crystal	space group	method	result	observed
15R-CSi	-	PBE	calculated least direct gap 3.24 eV	CSi (3C, F-43m): smallest direct gap = 5.8 eV (X5v-X1c critical point transition, assigned with band calculation, reflectivity)
Na6O8S2	P3m1	HSE06	calculated least direct gap 4.50 eV	-
Cs2NaNpCl6	Fm-3m	r²SCAN+rVV10	calculated least direct gap 1.90 eV	-
Cs2F5Fe	P4/mmm	r²SCAN+U	calculated least direct gap 3.58 eV	-
As4Mg	P4_12_12	HSE06	calculated least direct gap 1.50 eV	-
InO8P2Ta	C2/c	r2SCAN	calculated least direct gap 2.59 eV	-
AsGeSb	Pnma	HSE06	calculated least direct gap 0.46 eV	-
langasite-type Ba3Ga3NbO14Si2	-	HSE06	calculated least direct gap 5.31 eV	-
O2PbTl2	Pna2_1	HSE06	calculated least direct gap 1.56 eV	-
BBa3I3N2	Pmm2	r2SCAN	calculated least direct gap 2.34 eV	-
TlTaS3	P63mc	HSE06	calculated least direct gap 0.65 eV; density 6.18 g/cm³; energy above competing phases 65 meV/atom	TlTaS3 (Pnma): optical gap = 0.78 eV (at an unstated temperature)
O6Sn2TaY	Fm-3m	HSE06	calculated least direct gap 2.64 eV	-
MgTa2O3N2	C2/m	r2SCAN	calculated least direct gap 2.06 eV	-
chalcopyrite MgSiAs2	I-42d	HSE06	calculated least direct gap 1.78 eV	optical gap = 1.83 eV (at an unstated temperature)
zinc-blende BrLi	-	r²SCANh	calculated least direct gap 6.28 eV; density 2.89 g/cm³; energy above competing phases -944 meV/atom	BrLi (Fm-3m): optical gap = 7.2 eV (lowest absorption peak); BrLi (rock-salt, Fm-3m): density = 3.46 g/cm³
Hg2O4SrZn	I222	HSEsol	calculated least direct gap 2.87 eV; density 8.33 g/cm³; energy above competing phases 129 meV/atom	-
AuBF4	Cmcm	HSE06	calculated least direct gap 2.44 eV	-
Rb2PdH4	I4/mmm	HSE06	calculated least direct gap 3.86 eV	-
CoCrO(PO4)	P4122	r²SCAN+U	calculated least direct gap 2.52 eV	-
AuF2Gd3O4	P-1	r2SCAN	calculated least direct gap 3.48 eV	-
BaP2S4Si3	C2	HSE06	calculated least direct gap 3.17 eV	-
BaCd2P2	Pnma	HSE06	calculated least direct gap 1.25 eV	BaCd2P2 (P-3m1): band gap = 1.51 eV (extrapolated with Varshni's formula, for 0 K, by photoluminescence)
Bi2OSr4	I4/mmm	HSE06	calculated least direct gap 1.60 eV	-
K4OBr2	I4/mmm	HSE06	calculated least direct gap 2.20 eV	-
double perovskite Ba2InO6Ta	-	r²SCANh	calculated least direct gap 5.75 eV; calculated band gap with spin-orbit coupling 5.65 eV; density 7.78 g/cm³; energy above competing phases -75 meV/atom	-
GdRh3Te6	R-3	r²SCAN+rVV10	calculated least direct gap 0.22 eV	-
Cd2CrO6V	P2_1/c	r2SCAN	calculated least direct gap 0.72 eV	-
ilmenite-type MgO3Sn	R-3	PBE0	calculated least direct gap 5.55 eV; density 5.64 g/cm³; energy above competing phases 15 meV/atom	-
Br9Tl3W2	P-3m1	r²SCAN+rVV10	calculated least direct gap 1.94 eV	-
PbS	Cmcm	r²SCANh	calculated least direct gap 2.00 eV; density 7.45 g/cm³	PbS (Fm-3m): density = 7.61 g/cm³ (298 K); PbS (rocksalt, Fm-3m): smallest direct gap = 0.41 eV (300 K)
BaIn2W2O8	R-3m	HSE06	calculated least direct gap 2.90 eV	-
Ba2MoO5	Pna2_1	HSE06	calculated least direct gap 4.20 eV	-